## Ba2Mg(BO3)2 (R-3m)
r2SCAN meta-GGA results
ΔE_f: -3.02 eV per atom

## ThCoGa (P-62m, no. 189)
r2SCAN meta-GGA results
cell volume per atom: 18.5 Å3/atom

## SrGa2 (P6/mmm, no. 191)
PBE+rVV10L results
cell volume per atom: 25.9 Å3/atom

## NaSrP (P-62m, no. 189)
r2SCAN meta-GGA results
D_calc: 3.10 g/cc
signed distance to the hull of all other phases (positive above): -82 meV per atom
cohesive energy: 3.08 eV per atom

## 10^17.5 cm⁻³ Na-doped SnSe from growth at 350 °C and anion share 1
VASP (PBEsol with hybrid band edges) results
base-10 logarithm of the hole concentration per cm³: 18.33
supersaturation expressed as a chemical potential difference: -0.427 eV

## Cd2ZnSe3 (I-4m2)
DFT-LDA results
cell volume per atom: 25.0 Å3/atom

## BiSbSe2Te (R3m), sheet, 2 layers
PBEsol+D3(BJ) results
cleaving energy: 0.72 J/m2

## K (Im-3m, no. 229)
r2SCAN meta-GGA results
λ_ep: 0.099
electron mean free path at room temperature: 68.07 nm
expt.: electron–phonon coupling constant = 0.13 (recommended thermodynamic lambda)

## Hg4In4Pb9 (I4/m)
r2SCAN meta-GGA results
calculated band gap E_g: 0.00 eV

## CsCaMg3P3 (Pmm2, no. 25)
HSEsol results
ΔE_f: -0.77 eV per atom

## SnGeO3 (C2/m), +1.5% biaxial strain in the (001) plane, other dimensions held
vdW-DF-cx results
harmonic average of the effective mass of holes over crystal directions: 0.506 m_e

## CaHg6Ge2 (P4/mmm), element: Ca
PET-MAD, harmonic, on a structure that the potential relaxed and DFT didn't results
lowest Γ-point optical phonon frequency from a machine-learned potential (negative if imaginary): -23 cm⁻¹
MLIP highest zone-center phonon frequency without the non-analytical correction: 222 cm⁻¹
minimum phonon frequency over cell-doubling q-points with a machine-learned interatomic potential (negative values denote imaginary frequencies): -45 cm⁻¹
largest imaginary phonon frequency from a machine-learning potential (given as negative, 0 if none): -45 cm⁻¹
maximum phonon frequency (machine-learning potential): 234 cm⁻¹

## ScCrI6 (R3, no. 146)
r2SCAN+rVV10 results
largest atom-resolved magnetic moment: 3.07 μB
saturation magnetic polarisation J_s: 0.12 T
FM stabilisation energy against the most favourable competing order: 2 meV per magnetic atom

## Fe4Co (C2/c), (001) surface, 6.6 Å film
r2SCAN meta-GGA results
remark: doubtful
density of states within about 0.2 eV of the Fermi energy: 1.885 states/eV per atom

## Nb2N (Pnnm, no. 58)
r2SCAN, from the Fermi surface results
⟨ω_p⟩: 5.21 eV

## GaAlPSb (Pmm2), -1.2% uniaxial strain along [010]
PBE+D3(BJ) results
calculated band gap E_g: 0.21 eV

## ScGaO3 (R3m)
r2SCAN meta-GGA results
high-frequency dielectric constant ε_∞ (r2SCAN): 4.14

## Sr(IO3)2 (P-3)
HSE06+D3 results
cell volume per atom: 16.0 Å3/atom
expt.: Sr(IO3)2 (P-1): volume = 16.06 Å³/atom (296 K, diffraction)

## Ra2GdWO6 (Fm-3m)
r2SCAN+U results
cell volume per atom: 15.7 Å3/atom

## Li2Mn3Te4 (I-42m, no. 121)
r2SCAN+rVV10 results
cell volume per atom: 28.5 Å3/atom

## NbSiAs (P4/nmm, no. 129), (001) biaxial strain, ε = +2%
DFT-LDA results
calculated band gap E_g: 0.00 eV
expt.: unstrained NbSiAs (PbFCl type, P4/nmm): band gap = 0 eV (a metal, no gap)

## HgTeI6 (P1, no. 1)
DFT (PBE) results
D_calc: 4.58 g/cc
signed distance to the hull of all other phases (positive above): 26 meV per atom
cohesive energy: 1.48 eV per atom

## VMoO5 (P4/n)
r2SCAN+U results
D_calc: 4.01 g/cc
signed distance to the hull of all other phases (positive above): -8 meV per atom

## Ag2In3 (P-3m1, no. 164)
vdW-DF-cx results
calculated band gap E_g: 0.00 eV

## Ba2HfReO6 (P4/mmm)
r2SCAN meta-GGA results
D_calc: 8.79 g/cc
signed distance to the hull of all other phases (positive above): 23 meV per atom
cohesive energy: 6.48 eV per atom

## ZrSnSe4 (P2/m, no. 10), nanosheet, 2-layer slab
PBE+D3(BJ) results
cleaving energy: 0.41 J/m2

## NiBrI (R3m, no. 160)
vdW-DF-C09 results
maximum local spin moment: 1.271 μB

## Fe2O3 (I2_12_12_1, no. 24)
r2SCAN+U results
stabilisation of the most favourable collinear or non-collinear magnetic structure with respect to FM: 275 meV per magnetic atom

## TbFe2C2 (I4/mmm, no. 139)
PBEsol, harmonic results
lowest Γ-point optical phonon frequency (PBEsol, negative if imaginary): 113 cm⁻¹
ω_max(Γ) (PBEsol, no NAC): 603 cm⁻¹
min ω_ph(q) over cell-doubling q (PBEsol, < 0 if imaginary): 73 cm⁻¹
most negative imaginary-mode wavenumber calculated with the PBEsol functional (0 if none): 0 cm⁻¹
highest phonon frequency calculated with PBEsol: 660 cm⁻¹
PBEsol mean phonon frequency ⟨ω⟩: 352 cm⁻¹

## Nb4C3S (P-6m2)
r2SCAN meta-GGA results
magnetic moment: 0.00 μB/atom

## K2SeBr6 (Fm-3m, no. 225)
r2SCAN meta-GGA results
D_calc: 3.65 g/cc
signed distance to the hull of all other phases (positive above): 7 meV per atom
cohesive energy: 2.36 eV per atom

## KVNiAs2 (I-4m2, no. 119)
DFT (PBE) results
D_calc: 4.64 g/cc
signed distance to the hull of all other phases (positive above): -30 meV per atom
cohesive energy: 3.87 eV per atom
electronic density of states at the Fermi level N(E_F): 0.59 per eV per atom